Simulation summary

CaCdBe(SO4)F4 (Amm2) was studied in a hybrid's calculation of manganese's light (HSE06 ΔSCF on r2SCAN+U's structure, scaled to measurement), where its emission energy E_em of Mn²⁺ equals 2.51 eV.
trigonal Mg₂SnF₆ (#162) was studied in a hybrid's calculation of manganese's light (HSE06 ΔSCF on r2SCAN+U's structure, scaled to measurement), where its emission energy E_em of Mn²⁺ equals 2.016 eV.
Within a hybrid's calculation of manganese's light (HSE06 ΔSCF on r2SCAN+U's structure, scaled to measurement), takedaite (tricalcium borate) is found to have an emission energy E_em of Mn²⁺ of 2.241 eV.
orthorhombic Mg₂ZnO₃ (#36) was studied in a hybrid's calculation of manganese's light (HSE06 ΔSCF on r2SCAN+U's structure, scaled to measurement), where its emission energy E_em of Mn²⁺ equals 2.321 eV.